DFT results

Formula  Symmetry  Case  Functional  Remark  Result  observed
Sc₆InAlN₈  R3m, #160  -  PET-OMat-S+D3(BJ) (machine-learned potential)  -  softest optical mode frequency at q = 0 (negative if unstable) 72.76 cm^-1; average lattice thermal conductivity at 300 K 12.27 W/(m·K); lattice thermal conductivity perpendicular to the c axis at 300 K 14.23 W/(m·K); lattice thermal conductivity parallel to c (300 K) 8.336 W/(m·K); directionally averaged lattice thermal conductivity at 300 K without isotope scattering 12.27 W/(m·K)  -
KPu₂Cl₇  Cmmm, #65  -  r2SCAN+U  -  unsigned on-site spin magnetic moment (Pu, w/ SOC) 4.54 μ_B  -
IrAl₆  Cmcm, #63  -  r2SCAN  -  DOS at the Fermi level (SOC included) 0.33 per eV per atom; spin-orbit-corrected cohesive energy E_coh 4.35 eV atom⁻¹  -
Ca₂PdAuAs₂  P6̄m2, #187  -  r2SCAN  -  L* 69; redness (a*) -4; b* (CIELAB color) 1; CIELAB chroma C* 4  -
Nb2SnC MAX phase  P63/mmc  -  vdW-DF2  -  E_f -0.23 eV atom⁻¹  -
Ba₂LaAg₅S₆  C2/m, #12  barium-on-silver antisite defect (BaAg), 4i position, fractional coordinates 0.36, 0, 0.04  HSE06  -  trap level Et − Ev (0/+1) 2.21 eV; trap depth Ec − Et (0/+1) 0.04 eV  -
Ge₃S₂Te₄  P3m1, #156  pressurized to 3 GPa  LDA  -  DOS within ~0.2 eV of EF 0.568 states/eV per atom  -
RbNaMgBr4  P21/m  -  HSE06  -  calculated energy band gap 5.23 eV  -
Pb2SnSiP4  I-4  -  r2SCAN+rVV10  -  harmonic mean of the directional hole effective masses 0.491 mₑ  -
ZrSnF6  P2/c  -  r2SCAN+rVV10  -  Pugh's ratio B/G 1.86; longitudinal wave speed cL 4.15 km/s; transverse wave speed cT 2.32 km/s; Debye velocity 2.58 km/s; Debye temperature θD 323 K; minimum phonon thermal conductivity 0.87 W/(m·K)  -
Cu₂ZnSiS₂Se₂  C2, #5  -  PBEsol  -  softest optical mode frequency at q = 0 (negative if unstable) 69.21 cm^-1  -
C₆H₆N₂O₂S  P2₁/c, #14  -  r2SCAN+rVV10  -  avg. Bader vol. (C) 8.6 Å^3; avg. Bader vol. (H) 4.9 Å^3; avg. Bader vol. (O) 17.6 Å^3; avg. Bader vol. (N) 14.6 Å^3; avg. Bader vol. (S) 24.1 Å^3  -
HfTiSe4  P2/m  -  r2SCAN+rVV10  has imaginary modes; may be too low, without LO-TO splitting  highest phonon frequency ω_max 291 cm^-1  -
BaNbO₃ (110) on a Ga₂AsP (100) [zincblende (110)] substrate  -  -  r2SCAN+rVV10  this method failed a lab check: work of separation  work of separation 1.32 J m-2  -
MgBeCd4Se2Te4  C2  +1% uniaxial strain along [010]  r2SCAN  -  cell parameter a 6.224 Å; lattice constant b 18.76 Å; c lattice constant 6.232 Å; ρ_calc 5.255 g cm⁻³; mean NN distance 2.599 Å; smallest first-neighbour distance of cadmium 2.682 Å  -
Mg₃IrAl₃Ge₂  P6̄2m, #189  -  r2SCAN  -  D(EF) 0.43 per eV per atom  -
WFeRuZn  F4̄3m, #216  -  r2SCAN with spin–orbit coupling  -  MCA constant -1.66 MJ/m³; MCA energy -0.56 meV per magnetic atom  -
MnGeTe3  C2/m  (001) surface  r2SCAN  -  WF 5.10 eV  -
Ba2ZnO3  Pnma  on the lattice of Sr2ZnO3  r2SCAN  -  softest optical mode frequency at q = 0 (negative if unstable) 51.52 cm^-1  -
monoclinic zirconia  P2₁/c, #14  silicon-for-zirconium substitution next to a chlorine-for-oxygen substitution (SiZr–ClO)  HSE06  the host may rearrange around Cl_O–Si_Zr(+3)  trap level Et − Ev (+1/+3) 0.50 eV; trap depth Ec − Et (+1/+3) 4.70 eV  -
BiSiSe₃  R3̄, #148  interstitial hydrogen (Hᵢ)  r2SCAN+rVV10 with HSE06 band edges  -  trap level Et − Ev (-1/+1) 0.54 eV; trap depth Ec − Et (-1/+1) 0.76 eV  -
Y₂AuGa  P4/mmm, #123  -  r2SCAN  -  (ρλ)_max (worst transport axis) 16.5 ×10⁻¹⁶ Ω m²  -
Ce3CuGeS7  P63  (10-10) surface, ending in S over S and Ce  r2SCAN  -  ionisation energy of the slab (vacuum level minus highest occupied level) 4.59 eV; tensile surface stress τ averaged over in-plane directions 0.8 N/m  -
La₄YAs₅  I4/m, #87  -  r2SCAN+rVV10  -  K0 74 GPa  -
Pd₂Au₂Zn  I4/mmm, #139  -  optB88-vdW  -  atomic volume 16.0 Å³/atom  -
CaH₂S₂  P3̄m1, #164  -  RPA@r2SCAN  -  E_f -1.10 eV atom⁻¹  -
Th3Ni3Sn4  I-43d  -  r2SCAN  -  free-carrier plasma frequency 1.41 eV; √⟨v_F²⟩ 1.16 ×10⁵ m/s; ρ0 × λ 33.9 ×10⁻¹⁶ Ω m²  -
ZrPtSb  Pnma  -  r2SCAN  -  Zr-4d N(EF) per eV per Zr atom 1.28; Pt-5d N(EF) per eV per Pt atom 0.40; Sb-5s N(EF) per eV per Sb atom 0.025; Sb-5p N(EF) per eV per Sb atom 0.22  -
C₁₀H₈ClCuN₂S  P1̄, #2  -  r2SCAN+rVV10  -  elastic constant C24 2.4 GPa; elastic constant C25 4.3 GPa; elastic constant C26 5.4 GPa; elastic constant C34 -4.3 GPa; elastic constant C35 0.3 GPa; elastic constant C36 -1.2 GPa  -
chalcopyrite copper indium telluride  -  -  HSE06  -  calculated energy band gap 1.04 eV  band gap 0.97 eV (single crystal, 293 K, absorption edge from transmission and reflection)
TlRaO₃  I4/mcm, #140  -  r2SCAN  -  E_f -1.44 eV atom⁻¹  -
CoSi₂/α-Ga₂O₃ (112̄0) contact  -  -  r2SCAN  -  interface energy per unit area -0.35 J m-2  -